Calculated properties

DFT-r2SCAN run on Mn2Co2NiRhGa2 (space group P-4m2) finished: elastic constant (C11) = 326 GPa, elastic constant (C12) = 59.0 GPa, elastic constant (C13) = 151 GPa, elastic constant (C33) = 233 GPa, elastic constant (C44) = 134 GPa, elastic constant (C66) = 47.1 GPa
AFQMC on cohesion (against r2SCAN) run on cubic double perovskite barium magnesium tungstate finished: correction by AFQMC to the cohesive energy = -0.01 eV per atom
DFT-r2SCAN run on LiEuAs (space group #62) finished: quadrupole coupling size (Eu) = 135 MHz, highest NQR line (Eu) = 40.5 MHz, field gradient Vzz (As) = 4.41 ×10²¹ V/m², field gradient's asymmetry (As) = 0.29, quadrupole coupling size (As) = 33.1 MHz, highest NQR line (As) = 16.8 MHz
rVV10 run on CH3N3O2S (space group #2) finished: volume = 11.2 Å³/atom; vs lab value: volume 11.45 Å³/atom (120 K, diffraction)
r2SCAN+DMFT at 600 K with a fixed double counting, paramagnetic, with an assumed rate for phonons run on RbMn2Te4 (space group #10) (remark: sensitive to the assumed scattering) finished: Seebeck coefficient at 600 K by DMFT = 8.9 μV/K
mBEEF run on MgCdZn2S4 (space group P-42m) finished: hole mass (harmonic mean over directions) = 0.522 m_e
MGGAC run on MgHf3Pd4 (space group #123), neutral missing Pd atom, 32-atom cell finished: density of states within about 0.4 eV of the Fermi level = 0.819 states/eV per atom
DFT-r2SCAN run on LaPaPt2Ge2 (space group #164) finished: states at the Fermi level per eV per atom of its element (Ge 4p) = 0.13
HSE06 + spin-orbit coupling run on Ca2MgBi2 (space group #36) finished: undoped Seebeck coefficient (900 K) = -21 μV/K
DFT-r2SCAN run on Sr2ZnGe2O7 (space group P-421m) finished: largest Pockels coefficient = 0.84 pm/V, largest n3r = 4.49 pm/V, largest n3r over the permittivity along the field = 0.44 pm/V
r2SCAN, from the optical spectrum run on Th4CN3 (space group #221) finished: plasma energy of the free electrons = 5.38 eV
DFT (r2SCAN) run on LaMnSbO6 (space group #149), start: r²SCAN finished: band gap of the r2SCAN run from which G0W0 starts = 3.00 eV
r2SCAN with hybrid band edges run on a-MgO/InAs stack (remark: a learned potential made the glass; this method failed its lab check) finished: electron barrier = 2.989 eV, hole barrier = 2.435 eV
DFT-HSE06 run on AgHI (space group #12) finished: calculated least direct gap = 3.25 eV, calculated band gap with spin-orbit coupling = 2.93 eV, calculated least direct gap with spin-orbit coupling = 2.93 eV
DFT-HSE06 run on K5HBr4(110) surface (space group #139), 13.0 Å film finished: calculated smallest direct gap = 4.082 eV
DFT-r2SCAN run on Sc2IrAu (space group #123) (remark: metallic, and in good metals electrons carry most of the heat) finished: bulk over shear modulus = 2.84, longitudinal sound speed = 4.31 km/s, transverse sound speed = 2.11 km/s, mean sound speed = 2.37 km/s, Debye temperature = 269 K, minimum lattice thermal conductivity = 0.69 W/(m K)